Calculated properties

We ran DFT-r2SCAN on Pt3IrY2Si4 (space group P-4m2, no. 115) and found that its real permittivity ε′ at 633 nm is 1.3 and its ε″(633 nm) is 15.
When SrLi2SiO4 (space group I-42m, no. 121) is calculated with optB88-vdW, the cell volume per atom is 11.3 Å³ per atom.
We ran r2SCAN+U on MnPdAsO6 (space group C2/c) (at 300 K) and found that its median phonon group velocity (heat-carrying modes, minimum-κ direction) is 1.9 km s⁻¹ and its τ_median of heat carriers along the axis of smallest κ is 11 ps.
When luzonite-type In0.25Ga0.75As is calculated with r2SCAN+rVV10, the density is 5.43 g/cm³, the ΔE vs. competing phases is 20 meV atom⁻¹ and the crystal binding energy relative to isolated atoms is 3.40 eV/atom.
We ran HSE06+D3 on C3H3N7S3 (space group P-1) and found that its first-shell H bond distance (max.) is 1.090 angstrom.
We ran BEEF-vdW on BiGaO4 (space group Cmmm, no. 65) and found that its cell volume per atom is 12.4 Å³ per atom.
We ran DFT-r2SCAN on ordered Mg0.25Hg0.75S0.5Te0.5 (space group R3m, no. 160) (-2% biaxial strain in the (0001) plane) (remark: without LO-TO splitting) and found that its highest optical phonon frequency at Γ is 285 cm-1.
We ran r2SCAN + SOC on YMn2PN (space group Cmcm) and found that its magneto-crystalline anisotropy energy density K_MCA is 0.15 MJ/m³ and its magneto-crystalline anisotropy energy E_MCA is 0.032 meV per magnetic atom.
When Ta4BAs (space group P4/mcc, no. 124) is calculated with DFT-r2SCAN, the nearest-neighbour bond length d(Ta–B) is 2.43 angstrom and the d_NN(As–As) is 2.58 angstrom.
We ran r2SCAN+rVV10 on PtBa4I3 (space group P2/c, no. 13) and found that its net spin moment is 0.00 Bohr magnetons per atom.
We ran r2SCAN+rVV10 on NH4SCN (space group P2_1/c, no. 14) and found that its splitting of the top two valence bands is 0.00 eV.
We ran r2SCAN+rVV10 on TcCs2P2 (space group Ibam, no. 72) and found that its partial DOS of Tc 4d states at E_F per eV and Tc atom is 1.43 and its partial DOS of P 3p states at E_F per eV and P atom is 0.52.
We ran r2SCAN+U on CrPO4 (space group Imma, no. 74) and found that its ratio of bulk to shear moduli (K/G) is 1.56, its longitudinal sound velocity is 8.09 km s⁻¹, its transverse acoustic velocity is 4.76 km s⁻¹, its Debye velocity is 5.27 km s⁻¹, its θ_Debye is 688 K and its κ_ph,min is 1.9 W m⁻¹ K⁻¹.
When RhNiAs (space group P4/nmm, no. 129) is calculated with DFT-r2SCAN, the Drude plasma energy is 3.3 eV, the rms Fermi velocity is 0.64 ×10⁶ m/s, the D(E_F) including both spins is 0.13 per eV per atom, the Eliashberg coupling constant λ is 0.12, the electron-phonon coupling parameter for transport is 0.14 and the energy below which phonons contribute 50% of the transport coupling constant λ_tr is 14 meV.
We ran DFT-r2SCAN on Mg2Ag3Ga8 (space group C2/m) and found that its E_f is 0.05 eV/atom.
We ran DFT-r2SCAN on SrGeO3 (space group C2/c, no. 15) and found that its calculated band-gap energy is 3.76 eV. Measurements on SrGeO3 (cubic perovskite, Pm-3m) find a band gap of 2.7 eV.
When GaPt4Mg5 (space group P4/mmm, no. 123) is calculated with DFT-r2SCAN, the nearest-neighbour bond length d(Mg–Pt) is 2.69 angstrom and the nearest-neighbour bond length d(Mg–Ga) is 2.86 angstrom.
When InNaTe2 (space group I4/mcm, no. 140) is calculated with rVV10, the cell parameter a is 8.388 angstrom and the c-axis length is 7.311 angstrom. Measurements on it find a = 8.33, c = 7.27 Å.
When TaHoEu2O6 (space group P2_1/c, no. 14) (at 600 K) is calculated with DFT-r2SCAN, the κ_L is 2.1 W m⁻¹ K⁻¹, the isotopically pure κ_ph is 2.2 W m⁻¹ K⁻¹, the lattice thermal conductivity at a crystallite size of 100 nm is 1.8 W m⁻¹ K⁻¹, the lattice contribution to the thermal diffusivity is 0.76 mm²/s, the C_V/V is 2.84 MJ/(m³ K) and the anharmonic phonon linewidth as a percentage of phonon frequency (weighted by heat capacity) is 6.5.
We ran r2SCAN+rVV10 on chalcopyrite SnMgAs2 and found that its cell volume per atom is 27.4 Å³ per atom.
We ran DFT-r2SCAN on GaPd3Li (space group Cmcm, no. 63) and found that its partial DOS of Pd 4d states at E_F per eV and Pd atom is 0.19, its partial DOS of Ga 4s states at E_F per eV and Ga atom is 0.054 and its partial DOS of Ga 4p states at E_F per eV and Ga atom is 0.35.
We ran DFT-r2SCAN on GdCsO2 (space group P6_3/mmc, no. 194) and found that its net spin moment is 0.00 Bohr magnetons per atom.
We ran HSE06 + SOC on holes in LaAgF4 (space group P4/mmm) (remark: The holes are so heavy that they may hop rather than move in bands, which the calculation assumes) and found that its Seebeck coefficient at 300 K and a carrier concentration of 1e+18 cm⁻³ is 811 uV/K, its Seebeck coefficient at 300 K and a carrier concentration of 1e+19 cm⁻³ is 613 uV/K, its Seebeck coefficient at 300 K and a carrier concentration of 1e+20 cm⁻³ is 415 uV/K and its Seebeck coefficient at 300 K and a carrier concentration of 1e+21 cm⁻³ is 221 uV/K.
When C22H10O4 (space group P-1) is calculated with r2SCAN + SOC, the valence-band spin splitting is 0.00 meV, the linear-in-k valence-band spin-splitting parameter is 0.00 eV Å, the spin-orbit-induced spin splitting in the conduction band is 0.00 meV and the spin-splitting coefficient α_CB is 0.00 eV Å.
When La on the W site in W2La2O9 (space group P-1, no. 2) (site 2i at 0.34 0.35 0.8) is calculated with r2SCAN with HSE06 band edges, the E_c − ε(+3/+2) is 3.94 eV, the ε(+2/+1) − E_v is 1.13 eV, the E_c − ε(+2/+1) is 3.36 eV, the ε(+1/0) − E_v is 1.69 eV and the E_c − ε(+1/0) is 2.79 eV.
When β1-Ni3Si (+6.75% shear strain between [110] and [001]) is calculated with HSE12s, the lowest zone-center optical phonon frequency (negative if imaginary) is 160.2 cm-1.
We ran DFT-r2SCAN on In2CaO4 (space group Fd-3m, no. 227) (at 300 K) and found that its median mean free path of heat carriers is 150 nm, its median phonon group velocity (heat-carrying modes) is 3.0 km s⁻¹ and its median relaxation time of heat-carrying phonons is 37 ps.
We ran HSE06 + SOC on conduction electrons in PdCa4O6 (space group R-3c, no. 167) and found that its Seebeck coefficient at 900 K and a carrier concentration of 1e+18 cm⁻³ is -825 uV/K, its Seebeck coefficient at 900 K and a carrier concentration of 1e+19 cm⁻³ is -627 uV/K, its Seebeck coefficient at 900 K and a carrier concentration of 1e+20 cm⁻³ is -428 uV/K and its Seebeck coefficient at 900 K and a carrier concentration of 1e+21 cm⁻³ is -233 uV/K.
We ran DFT-r2SCAN on In3PtPu3Ge2 (space group P-62m, no. 189) and found that its average Bader charge of Pu is 1.23 e, its average Bader charge of Pt is -1.54 e, its average Bader charge of In is 0.13 e and its average Bader charge of Ge is -1.26 e.
We ran DFT-r2SCAN on CsSi (space group I4_1/acd, no. 142) and found that its electron effective mass is 0.72 m_e.
When MgZn3Se4 (space group R3m) is calculated with DFT-PBEsol, the lowest zone-center optical phonon frequency (negative if imaginary) is 37.67 cm-1.
We ran HSE06 + SOC on hole carriers in Al2ZnB28 (space group P1, no. 1) and found that its Seebeck coefficient at 900 K and a carrier concentration of 1e+18 cm⁻³ is 683 uV/K, its Seebeck coefficient at 900 K and a carrier concentration of 1e+19 cm⁻³ is 508 uV/K, its Seebeck coefficient at 900 K and a carrier concentration of 1e+20 cm⁻³ is 311 uV/K and its Seebeck coefficient at 900 K and a carrier concentration of 1e+21 cm⁻³ is 123 uV/K.